First-principles data

Calculations on Ti3Ge2SiN8 [#160] with GGA-PBEsol yield a calculated band gap of 0.00 eV.
With HSE, we obtain for FePdTeO6 [#5] a calculated band gap of 1.35 eV.
With r²SCAN, we obtain for La2YInC [P4/mmm] a calculated band gap of 0.00 eV.
With HSE, we obtain for Tl3UF8 [#139] a calculated band gap of 2.93 eV.
Calculations on a (100)-oriented Ga4AlN3P2 surface [#5] (3.8 Å slab) with HSE yield a calculated band gap of 0.43 eV.
With r²SCAN, we obtain for Pd6Pt2Ge [#2] a calculated band gap of 0.00 eV.
With r2SCAN+rVV10, we obtain for SrMnGaP [#129] a calculated band gap of 0.00 eV.
With HSE, we obtain for zinc-blende GaN [F-43m] (-0.8% biaxial strain in the (001) plane) a calculated band gap of 3.03 eV. In experiments on unstrained GaN (zincblende, F-43m), the band gap is 3.3 eV (low temperature).
Calculations on SrCaIn2Br6 [#146] with HSE yield a calculated band gap of 4.20 eV.
Calculations on HgMnS2 [R-3m] with HSE yield a calculated band gap of 0.15 eV.
Calculations on BaCaAg2Te2F2 [#99] with GGA-PBEsol yield a calculated band gap of 1.33 eV.
Calculations on Ni2C [P63/mmc] with HSEsol yield a calculated band gap of 0.00 eV.
Calculations on Y2O2Se [P-3m1] (+3.6% biaxial strain in the (0001) plane) with DD-RSH-CAM yield a calculated band gap of 3.98 eV.
With HSE, we obtain for Li4P2O8·4H2O [#14] a calculated band gap of 6.37 eV.
Calculations on CuSn2As3 [#9] with HSE yield a calculated band gap of 0.00 eV.
Calculations on La4Ni6Pt2SiGe7 [#121] with HSE yield a calculated band gap of 0.00 eV.
With r²SCAN, we obtain for SrMg3Cu8 [#160] a calculated band gap of 0.00 eV.
Calculations on Ba2BiNbO6 [R-3] with HSE yield a calculated band gap of 3.15 eV. When Ba2BiNbO6 (double perovskite, R-3) is measured, the band gap is 2.8 eV (film, 300 K, UV-vis-NIR absorption).
With HSE, we obtain for ThTeF2 [#59] (-1.6% [001] uniaxial strain) a calculated band gap of 2.15 eV.
With QSGW, we obtain for SrAl2ZrO6 [#155] (with the lattice vectors of BaAl2ZrO6) a calculated band gap of 6.34 eV.
Calculations on Br2ICl [C2/m] (-3% biaxial strain in the (001) plane) with HSE06+D3 yield a calculated band gap of 2.22 eV.
With HSE06+D3, we obtain for ReB2-type osmium diboride a calculated band gap of 0.00 eV. When OsB2 (orthorhombic, Pmmn) is measured, the band gap is 0 eV (metallic, no gap).
With r²SCAN, we obtain for ordered Sn0.25Ge0.75S [#166] a calculated band gap of 0.00 eV. Experimentally, Sn0.25Ge0.75S (Pnma) has a band gap of 1.4 eV (nanostructure, diffuse reflectance).
Calculations on Be2Si2As3P [C2] with DD-r2SCANH with spin-orbit coupling yield a calculated band gap of 1.66 eV.